DFT results

Task: estimate the r²SCAN+rVV10 result for K3YBi2Se6 (space group C2/m).
Answer: energy above the convex hull 0.0 meV atom⁻¹, cohesive energy (E_coh) 3.67 eV per atom, volumetric mass density 5.15 g/cm^3 and formation energy per atom including spin-orbit coupling -1.253 eV per atom

Q: What does DFT-HSE06 give for Ti4InSiC2 (space group P-6m2) (remark: doubtful: it includes the strain energy of another functional's geometry)?
A: The formation energy from the elements is -0.9 eV per atom.

Q: What does DFT-r2SCAN give for the (101) surface of HgAsP (space group I212121)?
A: The workfunction is 5.2 eV.

Q: What does r²SCAN with HSE06 band edges give for the Bi vacancy (V(Bi)) in Bi2Si3O9 (space group P6_3/m) (at the chemical potential limit most favorable to the defect) (remark: further charges may be stable)?
A: The energy of defect formation with the Fermi level at the gap centre is 3.44 eV.

Task: estimate the PBE0 result for an O–O defect pair (O(N)–O(N)) in disilicon dinitride oxide (space group Cmc2_1) (remark: the host may rearrange around O_N–O_N(-1)).
Answer: trap level E_t − E_v (2-/-) 5.69 eV

Q: What does DFT-r2SCAN give for TaNbVRu (space group F-43m)?
A: The interband part of Im ε(ω) at a photon energy of 0.5 eV is 57, the interband part of Im ε(ω) at a photon energy of 0.75 eV is 53, the interband part of Im ε(ω) at a photon energy of 1 eV is 55, the interband part of Im ε(ω) at a photon energy of 1.25 eV is 40, the interband part of Im ε(ω) at a photon energy of 1.5 eV is 41 and the interband part of Im ε(ω) at a photon energy of 2 eV is 41.

Q: What does DFT-r2SCAN give for Ca2NiCu3Ge4 (space group P-4m2)?
A: The minimum Cu–Ge interatomic distance is 2.40 angstrom, the minimum Ni–Ge interatomic distance is 2.40 angstrom and the minimum Ca–Cu interatomic distance is 3.15 angstrom.

Task: estimate the DFT-r2SCAN result for Pd5Zn4In (space group P4/mmm).
Answer: DOS at the Fermi level 0.34 per eV per atom

Q: What does DFT-r2SCAN give for KTl2ScF6 (space group Fm-3m)?
A: The net spin moment is 0.0 μB per atom.

Task: estimate the AM05 result for rock-salt MgS (space group Fm-3m).
Answer: bulk elastic modulus 76 GPa
In the lab, it shows a bulk modulus of 78.9 GPa (powder, high-pressure equation of state).

Q: What does r²SCAN+rVV10 with HSE06 band edges give for a film of hexagonal YInO3(10-10) on orthorhombic Ag2GeS3(010)?
A: The band offset VBM(film) − VBM(substrate) is -1.65 eV and the band offset CBM(film) − CBM(substrate) is 0.30 eV.

Task: estimate the HSE06 + SOC result for p-type carriers in CAS2 (space group P2_1) (remark: The holes are so heavy that they may hop rather than move in bands, which the calculation assumes).
Answer: S (900 K, doping 1e+18 cm⁻³) 804 μV/K, S (900 K, doping 1e+19 cm⁻³) 605 μV/K, S (900 K, doping 1e+20 cm⁻³) 407 μV/K and S (900 K, doping 1e+21 cm⁻³) 212 μV/K